First-principles data

- monoclinic Pd₇Se₂ (space group P2₁/c, monoclinic), at T = 300 K: DFT (r2SCAN) frequency at 50% cumulative lattice thermal conductivity for 100 nm grains 42 cm⁻¹, frequency at 90% cumulative lattice thermal conductivity for 100 nm grains 113 cm⁻¹
- R-3c LaAlO₃(10-14)/F-43m SiGe(110): r2SCAN+rVV10 with HSE06 band edges VBO (LaAlO₃ relative to SiGe) -4.79 eV, CBO (LaAlO₃ relative to SiGe) -0.552 eV
- tetragonal Mg₃ZnO₄ (space group P4/mmm, tetragonal), Oᵢ defect: r2SCAN with HSE06 band edges (remark: further charges may be stable) ZPL position for hole capture by a center of charge -2 3.56 eV, lattice relaxation energy for hole capture by the -2 charge state 1.72 eV, mean energy of the phonons coupled to hole capture by a centre of charge -2 31 meV, lower bound on the Huang–Rhys factor S for hole capture in charge state -2 55.9, classical hole capture barrier (q = -2) 0.49 eV, PL peak position for radiative hole capture by the -2 charge state 1.84 eV
- tetragonal BaNiIrAs₂ (space group I-4m2, tetragonal): DFT (r2SCAN) mean Bader atomic volume of barium 26.1 Å^3, mean Bader atomic volume of nickel 12.8 Å^3, mean Bader atomic volume of iridium 21.2 Å^3, mean Bader atomic volume of arsenic 22.0 Å^3
- orthorhombic BaHo₂S₄ (space group Pnma, orthorhombic): r2SCAN+rVV10 (remark: 4f levels left out) energy above hull (E_hull) 0.0 meV per atom, crystallographic density D_x 5.63 g/cm^3; vs experiment: density 5.5 g/cm³ (CaFe2O4 type, X-ray density)
- orthorhombic Y₃Pt₂Ga₇ (space group Cmmm, orthorhombic): DFT (r2SCAN) ε_2 at 3 eV excluding the intraband (Drude) term 9.7, ε_2 at 5 eV excluding the intraband (Drude) term 9.7
- orthorhombic V₂Mn₃Al (space group Cmmm, orthorhombic): DFT (r2SCAN) volume dependence of the magnetic moment, ∂ln m/∂ln V 1.21, K 103 GPa
- trigonal ZrTiRuN₃ (space group P312, trigonal): PET-OMat-S (machine-learned potential) (remark: without LO-TO splitting) highest phonon wavenumber at q = 0 (without LO–TO splitting) 597 cm⁻¹
- Ti2GaAl5Ge (space group I-4m2): DFT (r2SCAN) atomic volume 16 Å³/atom
- hexagonal CsCdBr₃ (space group P6₃/mmc, hexagonal): r2SCAN+rVV10 energy above hull (E_hull) 0.0 meV per atom, crystal binding energy relative to isolated atoms 2.81 eV per atom, crystallographic density D_x 4.79 g/cm^3; vs experiment: density 4.77 g/cm³ (hexagonal)
- CaFe₄Sb₁₂ skutterudite: hybrid DFT (HSE06) spin moment of iron 2.18 μ_B
- orthorhombic TmZrGa₄ (space group Imm2, orthorhombic): RPBE nitrogen adsorption energy calculated with the RPBE functional -0.98 eV
- orthorhombic Rb₃AuGe₄ (space group Pmmn, orthorhombic): DFT (r2SCAN) atomic volume 33 Å³/atom; vs experiment: volume 32.68 Å³/atom (diffraction)
- cubic PtSiS (space group P2₁3, cubic): DFT (r2SCAN) formation energy -0.8 eV per atom
- rhombohedral MnSiF₆(01-12) slab (space group R-3, rhombohedral), top layer F, then 2 F: r2SCAN+U surface energy per unit area 0.4 J m⁻²
- monoclinic LaAu₂O₄ (space group C2/c, monoclinic): DFT (r2SCAN) m_e* along b 5.8 mₑ, electron effective mass m_e* at 3° from c 6.5 mₑ, electron effective mass at 3° from the normal to the bc plane 7.1 mₑ